First-principles data

r²SCAN predicts that a sheet of BiSb3SeTe5 (+4% uniaxial strain in its plane, at right angles to a shortest lattice vector, other dimensions held) has a mean nearest-neighbour distance of 2.917 angstrom, a separation of the outermost nuclei along the surface normal of 7.416 angstrom, a distance from tellurium to the closest atom in its first coordination shell of 2.906 angstrom and a first-shell Te bond distance (max.) of 3.474 angstrom.
r²SCAN predicts that La3Ga4Al2 [C2/m] has a real permittivity ε′ at 633 nm of 4.0 and a dielectric loss factor ε″ at 633 nm wavelength of 15.
r2SCAN+U gives UAg2KCl8 [P-1] an effective mass of electrons at an angle of 11° to [011] of 5.6 m_0 and an electron effective mass me* at 3° from a of 12 m_0.
r²SCAN gives ordered Ti2Ge0.5Si0.5 [P4/mcc] a formation enthalpy of -0.66 eV atom⁻¹.
r²SCAN gives Zr3GaAl3 [C2/m] an average Bader charge of Zr of 1.17 e, an average Bader charge of Ga of -2.00 e and an average Bader charge of Al of -0.47 e.
GGA-PBEsol predicts that ZnHg2Te3 [Immm] has a theoretical band gap of 0.00 eV.
r2SCAN+rVV10 gives NbTaMoC3 [P-3m1] a formation enthalpy of -0.46 eV atom⁻¹.
r2SCAN+rVV10 gives SrMg(110) [Pm-3m] deposited on InGaN2(100) [Pmc21] [wurtzite (11-20)] a shortest film–substrate distance of 2.06 angstrom and a potential step due to the interface dipole of -1.27 eV.
r2SCAN+rVV10 predicts that boron phosphide (100) [F-43m] deposited on neodymium oxybromide (001) [P4/nmm] has a shortest film–substrate distance of 3.30 angstrom.
r²SCAN predicts that the (201) surface of WTa35N18 [Cm] has a surface energy γ of 2.94 J m⁻².
HSE predicts that Mn3NaI8 [R-3m] has a theoretical energy gap for one spin direction of 3.59 eV.
r2SCAN+rVV10 gives C10H19NO6 [P1] a volume of 7.5 Å^3/atom. Measurements on it find a volume of 7.78 Å³/atom (120 K, diffraction).
HSE gives Pu2CoNaN4 [Cmcm] a theoretical band gap of 0.27 eV.
r2SCAN with HSE06 band edges predicts that crystalline NbW on amorphous Al2O3 (remark: a learned potential made the glass; doubtful) has a hole injection barrier of 4.232 eV.
r²SCAN gives SnAu4Ba [C2/m] a real permittivity ε′ at 633 nm of -9.2 and a dielectric loss factor ε″ at 633 nm wavelength of 18.
HSE gives Mg2BaCl6 [P-31m] a theoretical min. direct gap of 6.91 eV and a theoretical band gap with SOC of 6.85 eV.
r2SCAN+rVV10 predicts that NpY2Cs3Te6 [C2/m] has a cohesive energy of 4.17 eV atom⁻¹, a volumetric mass density of 5.51 g/cc and a DFT+SOC formation energy of -1.571 eV atom⁻¹.
r2SCAN shifted to the HSE06 gap predicts that CsK2MnH6 [I4/mmm] has a theoretical E_onset − Eg of 1.42 eV, an E_onset (direct absorption, α = 10/μm) of 4.40 eV, a direct optical absorption coefficient α at λ = 589 nm of 0.037 per μm and a photovoltaic efficiency limit of a 0.5 μm film from direct optical transitions of 4.3 %.
r²SCAN predicts that the (110) surface of CuAl2-type FeGe2 (terminated by 2 Ge over Ge and, on the other side, terminated by Ge over 2 Fe) has a mean specific surface energy of 1.13 J m⁻² and a mean tensile surface stress τ (in-plane average) of 1.8 N/m.
r2SCAN+rVV10 predicts that silicon disulfide (010) [Ibam] deposited on potassium zinc fluoride (100) [Pm-3m] has a work of separation (WoS) of 0.381 J m⁻², a shortest film–substrate distance of 2.66 angstrom and a potential step due to the interface dipole of -1.26 eV.
r2SCAN+rVV10 predicts that a self-trapped hole in Ag3SbSe4 [Pmn21] (remark: no self-trapped carrier was found) has a self-trapping energy of 0.00 eV.
r2SCAN's bands fitted to HSE06's (with spin-orbit coupling) predicts that Ga4In2O9 [C2/m] (temperature: 900, bands: hse06, carriers: electrons, doping: 19) has a band gap used in the calculation (HSE06 with spin-orbit coupling) of 3.60 eV.
r2SCAN+rVV10 predicts that Ba5O4(OH)2 [P-3m1] has an effective mass of electrons in the (001) plane of 0.59 m_0 and an effective mass of electrons along the crystallographic c axis of 6.8 m_0.
r²SCAN predicts that Pa2Si2O9 [Pmmn] has a volume of 15.0 Å^3/atom.